First-principles data

formula, space group, system, method, remark, magnetic moment per atom [μB/atom], experiment
CrVMoN3, P3m1, on the lattice of CrVZrN3, PBEsol+SOC, doubtful, 0.19, -
Mn6RuIr, P4/m, -, r²SCAN, -, 0.00, -
Al4Pt2Ti, "R-3m, no. 166", -, r²SCAN, -, 0.00, -
SnHgNa2Te4, "I-4, no. 82", -, r2SCAN+rVV10, -, 0.00, -
CuBe3AlTe5, P1, -, r2SCAN+rVV10, -, 0.00, -
Hf3NbFe8, P3m1, -, r²SCAN, -, 1.27, -
VZrTbO6, "P4/nmm, no. 129", -, r²SCAN, 4f moments left out, 0.00, -
CoPtAl2, P21, "+1.5% uniaxial strain along [100], other dimensions held", GGA-PBEsol, -, 0.17, -
Mg3B2N4, "Ccce, no. 68", -, r²SCAN, -, 0.00, -
ZnCN2 (zinc cyanamide), "Cmc2_1, no. 36", -, r²SCAN, -, 0.00, -
Fe9Th2Si, "P3m1, no. 156", -, r²SCAN, -, 0.00, -
AgCu2MnS4, I-42m, -, r²SCAN, -, 0.25, -
IrF4 (iridium tetrafluoride), "Fdd2, no. 43", +1% biaxial strain parallel to (100), r²SCAN, -, 0.20, -
UPt2In, I4/mmm, -, GGA-PBEsol, -, 0.00, -
schreibersite (triiron phosphide), -, -, HSEsol, -, 2.01, saturation moment per atom 1.381 μB (magnetization extrapolated to infinite field and 0 K)
CuAg2Nb, "P4/mmm, no. 123", -, SOGGA, "doubtful: a missing or small moment may come from starting with too little spin, or none", 0.00, -
H4CuO2Cl2, Pmna, at 7.5 GPa, PBEsol0, -, 0.11, -
ScHfInAl, P4mm, -, r²SCAN, -, 0.14, -
CuPbNaF6, "P312, no. 149", -, r²SCAN, -, 0.00, -
CeLiCsBr5, "C2/c, no. 15", -, r2SCAN+U, -, 0.00, -
Zr4MgN5, "I4/m, no. 87", -, r²SCAN, -, 0.00, -
Ru2MnSc, "P4/mmm, no. 123", -, r²SCAN, -, 0.74, -
Co2PuSi2, "Fmmm, no. 69", "ε_[100] = +2.25%, uniaxial", WC, -, 0.00, -
La3N2Cl3, "Cmmm, no. 65", -, r2SCAN+rVV10, -, 0.00, -